formula	symmetry	case	method	remark	volume [Å³/atom]	lab value
MgSr₂Zn	Fm3̄m, #225	-	MACE-MPA-0 (machine-learned potential)	-	33	-
La2GeCl2	R-3m	+1.6% biaxial strain in the (0001) plane	PET-MAD-S 1.6+D3(BJ) (machine-learned potential)	-	30	-
W₆Mo₅Mn	P1̄, #2	-	DFT (r2SCAN)	-	16	-
K₄Nb₂O₇	C2/m, #12	-	DFT (r2SCAN)	-	19	-
Al₂Si₂O₇	P1̄, #2	-	DFT (r2SCAN)	-	8	-
LuHI	R-3m	-	r²SCAN+rVV10	-	22	-
La₃SbPN	P2₁/m, #11	-	r²SCAN+rVV10	-	30	-
Ca₄YSe₅	I4/m, #87	-	r²SCAN+rVV10	-	25	-
MoGa	R-3m	-	MACE-MPA-0 (machine-learned potential)	-	16	-
Pd₈SnAs₂	C2/m, #12	-	DFT (r2SCAN)	-	16	-
CoNi₂Ga	P4/mmm, #123	biaxially strained by -1% in the (001) plane	DFT (r2SCAN)	-	11	-
C₁₄H₁₂Ag₂N₈S₂	Aea2, #41	-	r²SCAN+rVV10	-	11	-
Co₂Ru₄Ni₆Cu₃	C2/m, #12	-	DFT-PBEsol	-	11	-
C₁₄H₁₂N₂O₁₀Zn	P2₁/c, #14	-	r²SCAN+rVV10	-	9	-
TiVMoIr	F4̄3m, #216	-	PET-OMat-S (machine-learned potential)	-	15	-
D019 WCo3	P63/mmc	+1.5% biaxial strain in the (10-10) plane	hybrid DFT (HSE06)	doubtful	12	unstrained WCo3 (P63/mmc): volume 11.69 Å³/atom (diffraction)
ScNb₂O₆	P2₁/c, #14	-	DFT (r2SCAN)	-	12	-
hexagonal WC	P-6m2	-	DFT (r2SCAN)	-	10	volume 10.38 Å³/atom (diffraction)
LiSe₂	Pa3̄, #205	-	r²SCAN-L	-	22	-
MgHfCuIn	Imm2	-	DFT-PBEsol	-	18	-
LaPd₂Au₂Ag	Imm2, #44	-	DFT-PBEsol	-	19	-
Zr3TiRh2	P4/mmm	-	DFT (r2SCAN)	-	19	-
LaY2RhPd2Si3	Amm2	-	DFT (r2SCAN)	-	19	-
TiMnIrSn	F4̄3m, #216	-	DFT (LDA)	-	14	-
zircon-type LuVO₄	I4₁/amd, #141	biaxially strained by +0.8% in the (001) plane	DFT (r2SCAN)	-	13	unstrained LuVO4 (I41/amd): volume 12.80 Å³/atom (298 K, diffraction)
PdVSe₄	C2/m, #12	-	r²SCAN+rVV10	-	21	-
Pb2TeS	Pmmm	-	DFT-PBEsol	-	30	-
CuCrV₄O₁₂	C2, #5	-	r²SCAN+U	-	13	-
FrGa(SeO₄)₂	C2/m, #12	-	DFT (r2SCAN)	-	17	-
Mg2SeTe	P3m1	-0.5% biaxial strain in the (0001) plane	DFT-PBEsol	-	29	-
Ti₈Co₂Bi	C2/m, #12	-	DFT (r2SCAN)	-	17	-
Mg₃ZnS₄	Cmmm, #65	-	PET-OMat-S (machine-learned potential)	-	18	-